Q: What does r2SCAN meta-GGA give for Ba3Ca3Mo2N8 (P212121)?
A: The 11 component of the elastic stiffness tensor in Voigt notation is 130 GPa, the 12 component of the elastic stiffness tensor in Voigt notation is 36.9 GPa, the 13 component of the elastic stiffness tensor in Voigt notation is 33.5 GPa, the 22 component of the elastic stiffness tensor in Voigt notation is 134 GPa, the 23 component of the elastic stiffness tensor in Voigt notation is 42.3 GPa and the 33 component of the elastic stiffness tensor in Voigt notation is 121 GPa.

Task: estimate the r2SCAN meta-GGA result for ErCr6Ge6 (Amm2).
Answer: Er 5d PDOS at EF (states/eV/Er atom) 0.34, Cr 3d PDOS at EF (states/eV/Cr atom) 0.44, Ge 4s PDOS at EF (states/eV/Ge atom) 0.021 and Ge 4p PDOS at EF (states/eV/Ge atom) 0.12

Task: estimate the r2SCAN+rVV10 result for SmHoCl3 (C2/m) (remark: 4f levels left out).
Answer: E_hull 1 meV per atom and mass per unit volume 5.39 g cm⁻³

Task: estimate the HSE06 hybrid DFT result for rhombohedral SnIn2MnO6 (R-3, no. 148).
Answer: magnitude of the largest Mn magnetic moment within atomic spheres 4.30 μ_B

Q: What does HSE06 hybrid DFT give for triclinic Ti2Ga2O7 (P-1, no. 2)?
A: The theoretical direct band gap is 4.47 eV.

Task: estimate the DFT (PBEsol) result for TaCu5 (P-62m).
Answer: mean density of states in a window of roughly ±0.2 eV centred on EF 0.428 states/eV per atom and energy difference ΔE with respect to the P4/mmm phase 25.08 meV per atom

Q: What does r2SCAN and r2SCAN+rVV10 give for tetragonal La2SrTe4 (I-42d, no. 122) (remark: signs depend on the cell's orientation)?
A: The electronic contribution to the Pockels coefficient r41 is -0.60 pm/V and the electronic contribution to the Pockels coefficient r63 is -0.59 pm/V.

Task: estimate the DFT (PBEsol) result for trigonal ordered Cd0.5Mg0.5S0.5Se0.5 (P3m1, no. 156).
Answer: theoretical Eg (direct) 1.627 eV

Q: What does r2SCAN meta-GGA give for Fe15Pd (Pm-3m)?
A: The shear modulus is 66.7 GPa, the Young's modulus of elasticity is 178 GPa, the Poisson's ratio is 0.34, the mass per unit volume is 8.19 g cm⁻³, the bulk modulus of elasticity is 180 GPa and the universal anisotropy index (5G_V/GR + KV/KR − 6) is 1.0.

Q: What does r2SCAN meta-GGA give for a hexagonal PbPdCa(11-20) slab (P-62m, no. 189) (outermost layer Pd (out of 3 Pd), subsurface 2 Pb and, on the other side, outermost layer 2 Pd (out of 3 Pd), subsurface Ca)?
A: The mean surface excess energy per unit area is 0.90 J/m2 and the average of the principal surface stresses (mean of both faces, tension positive) is 0.3 N/m.

Task: estimate the PET-OMAD-S (machine-learned potential) result for orthorhombic VNb2B4 (Immm, no. 71).
Answer: frequency of the lowest Γ-point optical mode (negative values denote imaginary frequencies) 180.7 cm-1

Q: What does r2SCAN meta-GGA give for Sr3Ga3TaSi2O14 (P321)?
A: The electron effective mass is 0.70 m0.

Q: What does DFT (PBE) give for 9R-RuBaO3 (R-3m, no. 166)?
A: The magnetic moment is 0.00 μB per atom.
Measurements on RuBaO3 (3C cubic perovskite, Pm-3m) find a saturation moment per atom of 0.16 μB.

Q: What does r2SCAN meta-GGA give for Cu3PSe4 (I-42m) (at 300 K)?
A: The frequency below which phonons contribute 50% of κL in 100 nm grains is 41 cm-1 and the frequency below which phonons contribute 90% of κL in 100 nm grains is 92 cm-1.

Q: What does r2SCAN meta-GGA give for tetragonal BiLiOSe (P4/nmm, no. 129) (-1.5% biaxial strain in the (001) plane) (remark: without LO-TO splitting)?
A: The highest Γ-point phonon frequency is 488 cm-1.

Task: estimate the r2SCAN meta-GGA result for rhombohedral Cu2PdBa (R3m, no. 160).
Answer: shear modulus 22.0 GPa, Young's modulus of elasticity 58.4 GPa, Poisson's ratio 0.33, mass per unit volume 6.94 g cm⁻³, bulk modulus of elasticity 56.1 GPa and universal anisotropy index (5G_V/GR + KV/KR − 6) 2.9